First-principles data

tetragonal hafnia (HfO2) (at 5 GPa) was studied in DFT (PBEsol), where its lowest zone-centre optic mode frequency (negative when imaginary) equals 110.0 cm⁻¹, its linear CTE α_avg (300 K) equals 8.578 ppm/K, its linear thermal expansivity normal to the c-axis at room temperature equals 7.509 ppm/K, its c-axis coefficient of thermal expansion (CTE) at room temperature equals 10.71 ppm/K, its mean Gruneisen parameter ⟨γ⟩ (300 K) equals 2.002 and its C_p at room temperature equals 56.85 J/(mol K). Experimentally, HfO2 (P21/c) at ambient pressure has a linear thermal expansion coefficient of 5.27 10⁻⁶/K (295 K, compiled room-temperature measurements) and a heat capacity of 60.3 J/(mol K) (298.15 K, evaluated compilation). Experimentally, HfO2 (phase not stated) at ambient pressure has a linear thermal expansion coefficient of 6.19 10⁻⁶/K (297 to 811 K) and a linear thermal expansion coefficient of 6.8 10⁻⁶/K.
Al2Ba3O8Th in P21 was studied in r2SCAN, harmonic, at constant volume, where its r²SCAN-calculated harmonic lattice heat capacity C_v at 298 K equals 277 J/(mol K).
Bi3La2Rh4 in Cmce was studied in r2SCAN meta-GGA, where its hull distance equals 43 meV per atom, its cohesion energy equals 4.66 eV atom⁻¹, its N(E_F) equals 0.62 per eV per atom, its Sommerfeld constant without mass enhancement equals 13.23 mJ/(mol K²), its density ρ equals 11.02 g/cm3 and its energy of formation including the spin-orbit interaction equals -0.560 eV atom⁻¹.
Within r2SCAN meta-GGA, P2Ru3Sc3Si in P-62m is found to have a hull distance of 0.0 meV per atom, a cohesion energy of 5.97 eV atom⁻¹, a N(E_F) of 0.27 per eV per atom, a Sommerfeld constant without mass enhancement of 5.76 mJ/(mol K²) and a density ρ of 6.47 g/cm3.
Within r2SCAN meta-GGA, Ca2GePt2 in Fdd2 is found to have a hull distance of 10 meV per atom, a cohesion energy of 4.90 eV atom⁻¹, a N(E_F) of 0.35 per eV per atom, a Sommerfeld constant without mass enhancement of 4.10 mJ/(mol K²), a density ρ of 8.45 g/cm3 and an energy of formation including the spin-orbit interaction of -0.997 eV atom⁻¹.
Within r2SCAN meta-GGA, RbNbO3 (rubidium niobate) in P4mm is found to have a vib. entropy (50 K) of 13.5 J/(mol K), a vib. entropy (100 K) of 40.0 J/(mol K), a vib. entropy (200 K) of 87.0 J/(mol K), a vib. entropy (298 K) of 124.0 J/(mol K), a vib. entropy (600 K) of 200.5 J/(mol K) and a vib. entropy (1000 K) of 261.5 J/(mol K).
Within r2SCAN, quasi-harmonic to first order, at constant pressure, with the electrons' part, if any, ordered Ba0.125Ca0.875WO4 in P-4 is found to have a heat capacity at constant pressure at room temperature (r2SCAN) of 115.2 J/(mol K).
HfMn3V2 in P4/mmm was studied in r2SCAN meta-GGA, where its hull distance equals 46 meV per atom, its cohesion energy equals 4.39 eV atom⁻¹, its N(E_F) equals 0.59 per eV per atom, its Sommerfeld constant without mass enhancement equals 8.28 mJ/(mol K²), its density ρ equals 8.21 g/cm3 and its energy of formation including the spin-orbit interaction equals -0.163 eV atom⁻¹.